Simulation summary

Calculations on Nb3VFe4Sb4 (P-43m) with LDA (remark: doubtful: it includes the strain energy of another functional's geometry) yield a mixing energy relative to NbFeSb and VFeSb in the F-43m structure of 10.40 meV per atom.
With r2SCAN+U, we obtain for CoGeF8 (P21/c) a volume per atom of 12 Å^3/atom.
Calculations on CsCl-type RhY with PBE yield a ΔEf of -0.9 eV atom⁻¹. When it is measured, the formation enthalpy is -152.2 kJ/mol (powder, direct synthesis calorimetry at 1473 K).
With r²SCAN, we obtain for cobalt difluoride (CoF2) (P-3m1) a ΔEf of -2.2 eV atom⁻¹. In the lab, CoF2 (P42/mnm) shows a formation enthalpy of -159 kcal/mol (single crystal, 298 K).
With anisotropic Eliashberg theory in PBEsol, we obtain for HfNbCN (P4/mmm) a superconducting critical temperature Tc (anisotropic Migdal–Eliashberg) of 10.0 K.
Calculations on indium(III) phosphide (InP) (under biaxial strain of +1.5% in the (001) plane) with PBEsol yield a volumetric mass density of 4.706 g/cm^3, an average distance from each atom to its closest neighbor of 2.557 Å, a minimum first-shell distance around In of 2.557 Å, a longest In bond length in the first coordination shell of 2.557 Å and a strain along the (001) plane normal of -1.694 %. Measurements on unstrained InP (F-43m) find a density of 4.787 g/cm³ (300 K).
With LDA, we obtain for a two-dimensional (2D) nanosheet of platinum(IV) sulfide (PtS2) a theoretical band-gap energy of 1.8 eV.
Calculations on Li2MgZnP2 (I-42d) with r2SCANh yield a volume per atom of 17 Å^3/atom.
With PBEsol+D3(BJ), we obtain for SrAlSiH (P3m1) (under biaxial strain of -1.5% in the (0001) plane) a strain energy of 4.788 meV per atom and an average of the two in-plane principal stresses (tension taken as positive) of -2.923 GPa.
Calculations on a two-dimensional (2D) nanosheet of ZrSeTe (P3m1) (number of layers: 3) with PBE+D3(BJ) yield a cleavage energy of 0.5 J/m².
With WC, we obtain for BiFeO3 (R3c) (-1% biaxial strain in the (0001) plane) (remark: not the ground state) a magnetic moment of 0.6 μ_B/atom. As measured, BiFeO3 (perovskite) has a saturation moment per atom of 0.01 μB (in a saturating field, 5 K, weak ferromagnetism of canted antiferromagnet, epitaxial film, SQUID magnetometry).
With PBE, we obtain for a two-dimensional (2D) nanosheet of lead(II) selenide (PbSe) a theoretical minimum direct band gap of 1.261 eV.
Calculations on wurtzite GaSb (P63mc) with r2SCAN+D3(BJ) yield a lowest optical phonon frequency at Γ (imaginary shown as negative) of 41.22 cm-1.
With PBEsol, we obtain for Ti2CS MAX phase (under biaxial strain of -2% in the (0001) plane) a strain along the (0001) plane normal of 1.214 %.
With PBEsol+DMFT at 600 K, paramagnetic, we obtain for La5Cr3Tc3O18 (Cm) (double counting: following, kelvin: 600) a charge gap of the paramagnetic DMFT solution of 1.7 eV, a max. long-lived local moment mz (DMFT, PM phase) of 2.9 μB and a maximum DMFT instantaneous local moment √⟨m_z²⟩ of 3.03 μB.
With r²SCAN, we obtain for half-Heusler HfIrSb a modulus of rigidity of 79 GPa and a modulus of elasticity in tension of 204 GPa.